Computed values

| Crystal | Symmetry | Case | observed | Theory | Mean atomic volume [Å3/atom] |
|---|---|---|---|---|---|
| YMn₄Al₈ | No. 139 | - | - | DFT-r2SCAN | 15.5 |
| RuCuAl₂ | No. 123 | - | - | DFT-PBEsol | 13.0 |
| Y₃InPN₃ | No. 123 | - | - | SevenNet-0 (machine-learned potential) | 16.8 |
| AgHg₂AsI₂ | No. 122 | - | - | r2SCAN+rVV10 | 32.5 |
| Na2In2SeS3 | Cm | - | - | PET-OMAD-S (machine-learned potential) | 21.5 |
| CsPb | No. 221 | - | - | DFT-PBE | 50.4 |
| Na₂Ni₂TiO₅ | No. 2 | - | - | r2SCAN+U | 10.1 |
| InGaSe₂ | No. 140 | uniaxial strain ε = +1.6% along [100] | - | DFT-PBE | 27.7 |
| CaMn2PAs | P3m1 | - | - | DFT (LDA) | 16.4 |
| TlScO₂ | No. 166 | - | - | DFT-HSE06 | 14.6 |
| YLuAl₂O₆ | No. 164 | uniaxial strain ε = +2.4% along [0001] | - | SCAN | 11.5 |
| CoFeReO₆ | No. 102 | - | - | r2SCAN+U | 10.7 |
| wurtzite ZnS | No. 186 | uniaxial strain ε = +2.4% along [0001] | unstrained ZnS (P63mc): volume = 19.81 Å³/atom (diffraction) | DFT (LDA) | 19.2 |
| Ta | Im-3m | at 4 GPa | Ta (Im-3m) at ambient pressure: volume = 18.01 Å³/atom (diffraction) | DFT-PBEsol | 17.4 |
| GaAuPdSn | No. 156 | - | - | SevenNet-l3i5 (machine-learned potential) | 20.4 |
| NaLaTi2O6 | I-42m | - | - | DFT-HSE06 | 11.4 |